First-principles data

sulvanite-type copper vanadium telluride (Cu3VTe4) was studied in r²SCAN, where its lowest optical phonon at the zone centre (negative if imaginary) equals 67.95 cm⁻¹, its mean linear thermal expansion coefficient at 300 K equals 12.55 10⁻⁶/K, its mean Grüneisen parameter at 300 K equals 0.821, its heat capacity at constant pressure at 300 K equals 191.60 J/(mol K) and its entropy at 298.15 K equals 305.60 J/(mol K).
Within r²SCAN, GaPSSe3 (P1) is found to have a lowest optical phonon at the zone centre (negative if imaginary) of 61.33 cm⁻¹, a mean linear thermal expansion coefficient at 300 K of 12.56 10⁻⁶/K, a mean Grüneisen parameter at 300 K of 0.572, a heat capacity at constant pressure at 300 K of 135.54 J/(mol K) and an entropy at 298.15 K of 198.78 J/(mol K).
As measured, SrWO4 (I41/a) has a heat capacity of 125.5 J/(mol K) (298 K). As measured, SrWO4 (scheelite, I41/a) has a linear thermal expansion coefficient of 5.86 10⁻⁶/K (in the basal plane, 303 K, X-ray powder diffraction). As measured, SrWO4 (tetragonal, I41/a) has a standard entropy of 138 J/(mol K) (298 K). strontium tungsten oxide (SrWO4) (P2/c) was studied in PET-OMAD-S (machine-learned potential), where its lowest optical phonon at the zone centre (negative if imaginary) equals 74.38 cm⁻¹, its mean linear thermal expansion coefficient at 300 K equals 14.48 10⁻⁶/K, its mean Grüneisen parameter at 300 K equals 1.447, its heat capacity at constant pressure at 300 K equals 117.06 J/(mol K) and its entropy at 298.15 K equals 133.08 J/(mol K).
MgAgAs-type NiLuSb (external pressure of 8 GPa) was studied in PET-OMAD-S (machine-learned potential), where its lowest optical phonon at the zone centre (negative if imaginary) equals 175.2 cm⁻¹, its mean linear thermal expansion coefficient at 300 K equals 8.571 10⁻⁶/K, its mean Grüneisen parameter at 300 K equals 1.655, its heat capacity at constant pressure at 300 K equals 72.03 J/(mol K) and its entropy at 298.15 K equals 104.07 J/(mol K).
Within GGA-PBEsol, half-Heusler IrTaGe is found to have a lowest optical phonon at the zone centre (negative if imaginary) of 181.3 cm⁻¹, a mean linear thermal expansion coefficient at 300 K of 5.280 10⁻⁶/K, a mean Grüneisen parameter at 300 K of 1.553, a heat capacity at constant pressure at 300 K of 71.10 J/(mol K), an entropy at 298.15 K of 96.90 J/(mol K) and a mean electronic relative permittivity of 18.28.
Within PET-OMAD-S (machine-learned potential), scandium sesquitelluride (Sc2Te3) (R-3c) is found to have a lowest optical phonon at the zone centre (negative if imaginary) of 53.37 cm⁻¹, a mean linear thermal expansion coefficient at 300 K of 11.65 10⁻⁶/K, a mean Grüneisen parameter at 300 K of 1.191, a heat capacity at constant pressure at 300 K of 121.45 J/(mol K) and an entropy at 298.15 K of 205.05 J/(mol K).
Measurements on Si (diamond cubic, Fd-3m) at ambient pressure find a heat capacity of 19 J/(mol K) (298 K). Measurements on Si (diamond, Fd-3m) at ambient pressure find a standard entropy of 18.8 J/(mol K) (298 K). Within GGA-PBEsol, Si (Ia-3) (at 4 GPa) is found to have a lowest optical phonon at the zone centre (negative if imaginary) of 132.8 cm⁻¹, a heat capacity at constant pressure at 300 K of 20.32 J/(mol K) and an entropy at 298.15 K of 22.22 J/(mol K).
In the lab, Mo3Si (Pm-3n) shows a linear thermal expansion coefficient of 7.11 10⁻⁶/K (cubic), a heat capacity of 22.23 cal/(mol K) (298 K) and a standard entropy of 106.5 J/(mol K) (298 K). A15 Mo3Si (Pm-3n) was studied in GGA-PBEsol, where its lowest optical phonon at the zone centre (negative if imaginary) equals 145.6 cm⁻¹, its mean linear thermal expansion coefficient at 300 K equals 5.726 10⁻⁶/K, its mean Grüneisen parameter at 300 K equals 1.776, its heat capacity at constant pressure at 300 K equals 91.44 J/(mol K) and its entropy at 298.15 K equals 100.48 J/(mol K).
AlW (Fd-3m) was studied in PET-OMAD-S (machine-learned potential), where its lowest optical phonon at the zone centre (negative if imaginary) equals 153.2 cm⁻¹, its mean linear thermal expansion coefficient at 300 K equals 8.141 10⁻⁶/K, its mean Grüneisen parameter at 300 K equals 1.945, its heat capacity at constant pressure at 300 K equals 46.00 J/(mol K) and its entropy at 298.15 K equals 59.04 J/(mol K).
InAl4As3P2 (Imm2) was studied in r²SCAN, where its lowest optical phonon at the zone centre (negative if imaginary) equals 58.90 cm⁻¹, its mean linear thermal expansion coefficient at 300 K equals 3.592 10⁻⁶/K, its mean Grüneisen parameter at 300 K equals 0.531, its heat capacity at constant pressure at 300 K equals 218.2 J/(mol K) and its entropy at 298.15 K equals 270.4 J/(mol K).
Experiment gives ZrN (Fm-3m) a linear thermal expansion coefficient of 7 10⁻⁶/K (ceramic), a linear thermal expansion coefficient of 7.2 10⁻⁶/K (mean) and a heat capacity of 40.44 J/(mol K) (298.15 K). Experiment gives ZrN (cubic, Fm-3m) a linear thermal expansion coefficient of 7.2 10⁻⁶/K (293 to 1273 K). zirconium(III) nitride (ZrN) (P63/mmc) was studied in PET-OMAD-S (machine-learned potential), where its lowest optical phonon at the zone centre (negative if imaginary) equals 174.0 cm⁻¹, its mean linear thermal expansion coefficient at 300 K equals 7.892 10⁻⁶/K, its thermal expansion coefficient across the c axis at 300 K equals 7.072 10⁻⁶/K, its thermal expansion coefficient along the c axis at 300 K equals 9.532 10⁻⁶/K, its mean Grüneisen parameter at 300 K equals 1.945 and its heat capacity at constant pressure at 300 K equals 39.28 J/(mol K).
RuTaWV (F-43m) was studied in PET-OMAD-S (machine-learned potential), where its lowest optical phonon at the zone centre (negative if imaginary) equals 169.4 cm⁻¹, its mean linear thermal expansion coefficient at 300 K equals 6.525 10⁻⁶/K, its mean Grüneisen parameter at 300 K equals 1.829, its heat capacity at constant pressure at 300 K equals 94.84 J/(mol K) and its entropy at 298.15 K equals 125.36 J/(mol K).
Within PET-OMAD-S (machine-learned potential), CaMgO2 (Pmmn) is found to have a lowest optical phonon at the zone centre (negative if imaginary) of 136.2 cm⁻¹, a mean linear thermal expansion coefficient at 300 K of 13.64 10⁻⁶/K, a mean Grüneisen parameter at 300 K of 1.783, a heat capacity at constant pressure at 300 K of 82.60 J/(mol K) and an entropy at 298.15 K of 72.64 J/(mol K).
Within PET-OMAD-S (machine-learned potential), WSi (P4/nmm) is found to have a lowest optical phonon at the zone centre (negative if imaginary) of 161.7 cm⁻¹, a mean linear thermal expansion coefficient at 300 K of 6.744 10⁻⁶/K, a thermal expansion coefficient across the c axis at 300 K of 7.031 10⁻⁶/K, a thermal expansion coefficient along the c axis at 300 K of 6.170 10⁻⁶/K, a mean Grüneisen parameter at 300 K of 1.778 and a heat capacity at constant pressure at 300 K of 44.80 J/(mol K).
Within PET-OMAD-S (machine-learned potential), GeSi3 (P-6m2) is found to have a lowest optical phonon at the zone centre (negative if imaginary) of 58.79 cm⁻¹, a mean linear thermal expansion coefficient at 300 K of 1.759 10⁻⁶/K, a thermal expansion coefficient across the c axis at 300 K of 4.497 10⁻⁶/K, a thermal expansion coefficient along the c axis at 300 K of -3.718 10⁻⁶/K, a mean Grüneisen parameter at 300 K of 0.258 and a heat capacity at constant pressure at 300 K of 83.60 J/(mol K).
Within r²SCAN, In2SSe2 (Imm2) is found to have a lowest optical phonon at the zone centre (negative if imaginary) of 55.60 cm⁻¹, a mean linear thermal expansion coefficient at 300 K of 10.18 10⁻⁶/K, a mean Grüneisen parameter at 300 K of 0.520, a heat capacity at constant pressure at 300 K of 118.40 J/(mol K) and an entropy at 298.15 K of 196.60 J/(mol K).
AlNbTaTi (F-43m) was studied in GGA-PBEsol, where its lowest optical phonon at the zone centre (negative if imaginary) equals 138.3 cm⁻¹, its mean linear thermal expansion coefficient at 300 K equals 7.004 10⁻⁶/K, its mean Grüneisen parameter at 300 K equals 1.449, its heat capacity at constant pressure at 300 K equals 95.48 J/(mol K) and its entropy at 298.15 K equals 126.40 J/(mol K).
When CuGaS2 (I-42d) is measured, the heat capacity is 89.2 J/(mol K) (single crystal). When CuGaS2 (chalcopyrite, I-42d) is measured, the linear thermal expansion coefficient is 8 10⁻⁶/K (295 K, X-ray diffraction). Within GGA-PBEsol, CuAu-ordered copper thiogallate (CuGaS2) is found to have a lowest optical phonon at the zone centre (negative if imaginary) of 86.32 cm⁻¹, a mean linear thermal expansion coefficient at 300 K of 7.329 10⁻⁶/K, a mean Grüneisen parameter at 300 K of 0.958, a heat capacity at constant pressure at 300 K of 90.12 J/(mol K) and an entropy at 298.15 K of 117.24 J/(mol K).
Within r²SCAN, NiRh2 (Immm) is found to have a lowest optical phonon at the zone centre (negative if imaginary) of 159.0 cm⁻¹, a mean linear thermal expansion coefficient at 300 K of 8.997 10⁻⁶/K, a mean Grüneisen parameter at 300 K of 2.237, a heat capacity at constant pressure at 300 K of 74.76 J/(mol K) and an entropy at 298.15 K of 94.05 J/(mol K).
BiAlO4 (Cmmm) was studied in r²SCAN, where its lowest optical phonon at the zone centre (negative if imaginary) equals 124.6 cm⁻¹, its mean linear thermal expansion coefficient at 300 K equals 4.691 10⁻⁶/K, its mean Grüneisen parameter at 300 K equals 1.000, its heat capacity at constant pressure at 300 K equals 110.34 J/(mol K) and its entropy at 298.15 K equals 101.82 J/(mol K).
Measurements on Ir (Fm-3m) find a linear thermal expansion coefficient of 6.5 10⁻⁶/K (273 to 373 K) and a linear thermal expansion coefficient of 6.8 10⁻⁶/K (293 K). Measurements on Ir (close-packed, Fm-3m) find a Grüneisen parameter of 2.4. Measurements on Ir (fcc, Fm-3m) find a linear thermal expansion coefficient of 6.4 10⁻⁶/K and a heat capacity of 24.9 J/(mol K) (298 K). Within GGA-PBEsol, hcp iridium (Ir) (P63/mmc) is found to have a lowest optical phonon at the zone centre (negative if imaginary) of 128.0 cm⁻¹, a mean linear thermal expansion coefficient at 300 K of 6.367 10⁻⁶/K, a thermal expansion coefficient across the c axis at 300 K of 6.223 10⁻⁶/K, a thermal expansion coefficient along the c axis at 300 K of 6.655 10⁻⁶/K, a mean Grüneisen parameter at 300 K of 2.518 and a heat capacity at constant pressure at 300 K of 25.14 J/(mol K).
CrMo3 (Pm-3n) was studied in r²SCAN, where its lowest optical phonon at the zone centre (negative if imaginary) equals 131.4 cm⁻¹, its mean linear thermal expansion coefficient at 300 K equals 5.176 10⁻⁶/K, its mean Grüneisen parameter at 300 K equals 1.603, its heat capacity at constant pressure at 300 K equals 94.52 J/(mol K) and its entropy at 298.15 K equals 112.40 J/(mol K).
Within PET-OMAD-S (machine-learned potential), strontium tin oxide (SrSnO3) (Cmcm) is found to have a lowest optical phonon at the zone centre (negative if imaginary) of 86.50 cm⁻¹, a mean linear thermal expansion coefficient at 300 K of 9.446 10⁻⁶/K, a mean Grüneisen parameter at 300 K of 1.437, a heat capacity at constant pressure at 300 K of 103.25 J/(mol K) and an entropy at 298.15 K of 108.20 J/(mol K).
As measured, BeS (F-43m) has a heat capacity of 34 J/(mol K) (298 K). As measured, BeS (cubic, F-43m) has a standard entropy of 34 J/(mol K). beryllium monosulfide (BeS) (P42/mnm) was studied in GGA-PBEsol, where its lowest optical phonon at the zone centre (negative if imaginary) equals 66.89 cm⁻¹, its mean linear thermal expansion coefficient at 300 K equals 5.271 10⁻⁶/K, its mean Grüneisen parameter at 300 K equals 0.682, its heat capacity at constant pressure at 300 K equals 36.74 J/(mol K) and its entropy at 298.15 K equals 32.06 J/(mol K).
half-Heusler LiMgBi (F-43m) was studied in PET-OMAD-S (machine-learned potential), where its lowest optical phonon at the zone centre (negative if imaginary) equals 197.4 cm⁻¹, its mean linear thermal expansion coefficient at 300 K equals 15.61 10⁻⁶/K, its mean Grüneisen parameter at 300 K equals 0.986, its heat capacity at constant pressure at 300 K equals 70.89 J/(mol K) and its entropy at 298.15 K equals 107.34 J/(mol K).
Sr2STe (R-3m) was studied in r²SCAN, where its lowest optical phonon at the zone centre (negative if imaginary) equals 97.31 cm⁻¹, its mean linear thermal expansion coefficient at 300 K equals 14.42 10⁻⁶/K, its thermal expansion coefficient across the c axis at 300 K equals 15.18 10⁻⁶/K, its thermal expansion coefficient along the c axis at 300 K equals 12.90 10⁻⁶/K, its mean Grüneisen parameter at 300 K equals 1.474 and its heat capacity at constant pressure at 300 K equals 98.36 J/(mol K).
CaMg2Sb2 (P-3m1) (at 6 GPa) was studied in PET-OMAD-S (machine-learned potential), where its lowest optical phonon at the zone centre (negative if imaginary) equals 90.47 cm⁻¹, its mean linear thermal expansion coefficient at 300 K equals 10.44 10⁻⁶/K, its thermal expansion coefficient across the c axis at 300 K equals 4.854 10⁻⁶/K, its thermal expansion coefficient along the c axis at 300 K equals 21.61 10⁻⁶/K, its mean Grüneisen parameter at 300 K equals 1.275 and its heat capacity at constant pressure at 300 K equals 117.40 J/(mol K).
Al5InAs6 (C222) was studied in PET-OMAD-S (machine-learned potential), where its lowest optical phonon at the zone centre (negative if imaginary) equals 58.86 cm⁻¹, its mean linear thermal expansion coefficient at 300 K equals 4.206 10⁻⁶/K, its mean Grüneisen parameter at 300 K equals 0.521, its heat capacity at constant pressure at 300 K equals 270.0 J/(mol K) and its entropy at 298.15 K equals 360.6 J/(mol K).
titanium(II) selenide (TiSe) (P-6m2) was studied in PET-OMAD-S (machine-learned potential), where its lowest optical phonon at the zone centre (negative if imaginary) equals 277.0 cm⁻¹, its mean linear thermal expansion coefficient at 300 K equals 10.22 10⁻⁶/K, its thermal expansion coefficient across the c axis at 300 K equals 11.68 10⁻⁶/K, its thermal expansion coefficient along the c axis at 300 K equals 7.326 10⁻⁶/K, its mean Grüneisen parameter at 300 K equals 1.579 and its heat capacity at constant pressure at 300 K equals 46.08 J/(mol K).
Within PET-OMAD-S (machine-learned potential), PtRhMo2 (Pmmm) is found to have a lowest optical phonon at the zone centre (negative if imaginary) of 116.3 cm⁻¹, a mean linear thermal expansion coefficient at 300 K of 8.059 10⁻⁶/K, a mean Grüneisen parameter at 300 K of 2.451, a heat capacity at constant pressure at 300 K of 96.24 J/(mol K) and an entropy at 298.15 K of 130.52 J/(mol K).
Within PET-OMAD-S (machine-learned potential), CaMg3 (P63/mmc) is found to have a lowest optical phonon at the zone centre (negative if imaginary) of 73.25 cm⁻¹, a mean linear thermal expansion coefficient at 300 K of 25.39 10⁻⁶/K, a thermal expansion coefficient across the c axis at 300 K of 41.06 10⁻⁶/K, a thermal expansion coefficient along the c axis at 300 K of -5.947 10⁻⁶/K, a mean Grüneisen parameter at 300 K of 1.474 and a heat capacity at constant pressure at 300 K of 98.40 J/(mol K).
Within GGA-PBEsol, Ca4SSe3 (P4/mmm) is found to have a lowest optical phonon at the zone centre (negative if imaginary) of 63.21 cm⁻¹, a mean linear thermal expansion coefficient at 300 K of 14.67 10⁻⁶/K, a thermal expansion coefficient across the c axis at 300 K of 15.38 10⁻⁶/K, a thermal expansion coefficient along the c axis at 300 K of 13.25 10⁻⁶/K, a mean Grüneisen parameter at 300 K of 1.489 and a heat capacity at constant pressure at 300 K of 192.64 J/(mol K).